First-principles data

When monoclinic F₇PaPb (P2₁/m, monoclinic) (element: F, temperature: 800, vacancies: 0) is calculated with PET-MAD, by classical dynamics, the log10 of the F tracer diffusivity (or its upper bound) at 800 K in the defect-free crystal from universal MLIP molecular dynamics is -5.10 cm²/s and the log₁₀ σ_ion of F (value or upper limit, 800 K, perfect crystal, uMLIP-MD) is -0.12 S/cm.

When SrCd2As2 (P-3m1) is calculated with LDA, the atomic volume is 24.2 Å3/atom.

When orthorhombic Ca₂GaLi (Amm2, orthorhombic) is calculated with r²SCAN, the calculated E_g is 0.00 eV.

We ran r2SCAN+rVV10 on orthorhombic AsNa (P2₁2₁2₁, orthorhombic) and found that its atomic volume is 23.6 Å3/atom.

When trigonal AgPdSn₂ (P3̄m1, trigonal) is calculated with PBEsol, the orientation-averaged ρλ product is 10.78 10⁻¹⁶ Ω m², the basal-plane resistivity scaling figure of merit (ρ_0λ) is 9.727 10⁻¹⁶ Ω m², the ρ_0λ along c is 13.74 10⁻¹⁶ Ω m², the Poisson's ratio (Voigt–Reuss–Hill average) is 0.383, the polycrystalline P-wave velocity is 3.732 km s⁻¹ and the aggregate shear-wave velocity V_S is 1.628 km s⁻¹.

We ran PBE+D3(BJ) on a two-dimensional (2D) nanosheet of monoclinic ordered BiBr₀.₅I₂.₅ (Cm, monoclinic) (1 layer) and found that its cleavage energy E_cl is 0.19 J/m2.

When trigonal GaInN₃Sc (P3m1, trigonal) is calculated with LDA, the atomic volume is 10.7 Å3/atom.

When tetragonal Ca₃Ni₂ (I4/mmm, tetragonal) (wavelength: 633, thickness: 10) is calculated with r2SCAN, for the best-conducting or the mean polarisation, the lowest plasmon energy (best-conducting or mean polarization) is 9.38 eV.

We ran r²SCAN on monoclinic AlNbO₄ (C2/m, monoclinic) and found that its volumetric mass density is 4.33 g/cm3, its decomposition energy (negative if stable) is -27 meV atom⁻¹ and its cohesive energy per atom is 6.66 eV atom⁻¹.

We ran r2SCAN+U+rVV10 on monoclinic CaCrO₆Te (C2, monoclinic) and found that its volumetric mass density is 4.70 g/cm3 and its decomposition energy (negative if stable) is 19 meV atom⁻¹.

When tetragonal AsCsFeHg (P4/nmm, tetragonal) is calculated with r²SCAN, the atomic volume is 28.7 Å3/atom.

When rhombohedral CNaOP (R3m, rhombohedral) is calculated with r²SCAN, the volumetric mass density is 1.682 g/cm3.

We ran r2SCAN+rVV10 on trigonal IIrTe (P3m1, trigonal) and found that its volumetric mass density is 8.87 g/cm3 and its cohesive energy per atom is 4.05 eV atom⁻¹.

When tetragonal B₃P₂Sb (I4̄m2, tetragonal) is calculated with PBE, the calculated minimum direct energy gap is 0.559 eV.

We ran PET-OMAD-S (machine-learned potential) on half-Heusler MgPdSb and found that its incompressibility is 84 GPa.

We ran r²SCAN on orthorhombic F₃MnNa (Imma, orthorhombic) and found that its maximum on-site magnetic moment is 4.20 Bohr magnetons, its μ_0M_s is 0.00 T and its energy advantage of parallel spin alignment over the best alternative arrangement is -39 meV per magnetic atom.

When tetragonal Au₂CaGe₂ (I4/mmm, tetragonal) is calculated with r²SCAN, the density of states at the Fermi energy is 0.276 per eV per atom.

We ran HSE06 on orthorhombic CdI₂Li₂Te (Imm2, orthorhombic) and found that its calculated E_g is 3.26 eV.

We ran AM05 on hexagonal AuO₂Sc (P6₃/mmc, hexagonal) and found that its hole effective mass (harmonic mean over directions) is 0.689 m0.

We ran r²SCAN on tetragonal Al₂Ge₃Os₃ (P4̄n2, tetragonal) and found that its volumetric mass density is 11.70 g/cm3, its decomposition energy (negative if stable) is 67 meV atom⁻¹ and its cohesive energy per atom is 5.60 eV atom⁻¹.

We ran r²SCAN on Hf4O5S3 (R3) and found that its heat of formation is -2.95 eV atom⁻¹.

We ran r2SCAN+D4 on chalcopyrite AgGaSe₂ and found that its volumetric mass density is 5.68 g/cm3 and its decomposition energy (negative if stable) is -33 meV atom⁻¹. Measurements on it find a density of 5.84 g/cm³ (chalcopyrite, X-ray).

We ran B3LYP on spinel Al₂CdS₄ and found that its calculated E_g is 4.00 eV. When Al2CdS4 (tetragonal, I-4) is measured, the band gap is 4.2 eV (approximate).

We ran PET-MAD-S 1.6 (machine-learned potential) on layered LiNbO₂ (at 8 GPa) and found that its atomic volume is 9.1 Å3/atom. Experimentally, LiNbO2 (P63/mmc) at ambient pressure has a volume of 9.66 Å³/atom (diffraction).

When cubic AlLi₂Ti (Fm3̄m, cubic) is calculated with optB88-vdW, the atomic volume is 14.7 Å3/atom.

We ran r²SCAN on orthorhombic CuFe₂Ge₂ (Pmma, orthorhombic) and found that its volumetric mass density is 7.88 g/cm3, its decomposition energy (negative if stable) is 52 meV atom⁻¹, its cohesive energy per atom is 4.19 eV atom⁻¹ and its density of states at the Fermi energy is 0.28 per eV per atom.

We ran PBEsol on hexagonal CHf₂N (P6̄m2, hexagonal) and found that its room-temperature resistivity is 24.4 uOhm cm.

When trigonal AgTe₂Tm (P3m1, trigonal) is calculated with HSE06 (remark: 4f levels left out), the calculated E_g is 1.74 eV.

When LiCdPS4 (I-4) is calculated with PBEsol, the lowest optical phonon frequency at Γ (imaginary shown as negative) is 56.65 cm⁻¹, the direction-averaged lattice contribution to the thermal conductivity at room temperature is 1.632 W/(m K), the 300 K lattice thermal conductivity (LTC) transverse to the c axis is 1.504 W/(m K), the phonon thermal conductivity along the c-axis at room temperature is 1.887 W/(m K) and the κ_l,avg (300 K, no isotope scattering) is 1.637 W/(m K).

When Ca4TeS3 (Pm-3m) is calculated with PET-OMAD-S (machine-learned potential), the incompressibility is 53 GPa.

We ran r2SCAN+U on hexagonal CsFeO₂ (P6₃mc, hexagonal) and found that its volumetric mass density is 4.55 g/cm3 and its decomposition energy (negative if stable) is 21 meV atom⁻¹.

When monoclinic Br₇ClNbSi (C2/m, monoclinic) is calculated with r2SCAN+D4, the volumetric mass density is 3.41 g/cm3.